First-principles data

When La₃Al (211) (Pm-3m) is calculated with GGA-PBE, the work function Φ is 2.87 eV. Measurements on Mg (P63/mmc) find a work function of 3.68 eV (polycrystal, photoelectric). When fcc magnesium metal (311) (9.5 Å film) is calculated with WC, the work function Φ is 3.70 eV. We ran GGA-PBEsol on ordered Hf₀.₅Ti₀.₅Si (010) (Pmc2₁) (15.4 Å film) and found that its work function Φ is 4.00 eV. When the (001) surface of BaCaSb (I4/mmm) is calculated with r²SCAN+rVV10, the work function Φ is 1.69 eV. We ran r²SCAN on Zr₂Ga (211) (I4/mcm) and found that its work function Φ is 4.05 eV. We ran GGA-PBEsol on the (11-20) surface of TiNbCN (R3m) (6.1 Å film) and found that its work function Φ is 3.84 eV. When NbMo (100) (Cmmm) (9.6 Å film) is calculated with AM05, the work function Φ is 3.20 eV. In the lab, MoSi2 (I4/mmm) shows a work function of 4.73 eV. When the (103) surface of α-MoSi2 (I4/mmm) is calculated with r²SCAN, the work function Φ is 4.59 eV. When the (110) surface of TaTe4 (P4/mcc) (18.8 Å film) is calculated with HSEsol, the work function Φ is 3.79 eV. We ran GGA-PBE on TaNbC (11-20) (P3m1) (7.8 Å film) and found that its work function Φ is 3.49 eV. We ran GGA-PBE on LaIr₂Ga₂ (101) (P4/nmm) and found that its work function Φ is 3.34 eV. We ran LDA on ditantalum nitride (110) (I4₁/amd) (4.6 Å film) and found that its work function Φ is 3.63 eV. When Ba₄Pd₁₁Cd₂ (001) (C2/m) is calculated with r²SCAN, the work function Φ is 1.58 eV. We ran r²SCAN on the (10-12) surface of ZrCuGa (P63/mmc) and found that its work function Φ is 3.92 eV. Experimentally, In (I4/mmm) has a work function of 4.2 eV. We ran LDA on bcc indium (110) (10.7 Å film) and found that its work function Φ is 4.02 eV. When the (111) surface of Pt (Fm-3m) is measured, the work function is 6.08 eV ((111) face). We ran r²SCAN on platinum (111) (Fm-3m) and found that its work function Φ is 5.75 eV.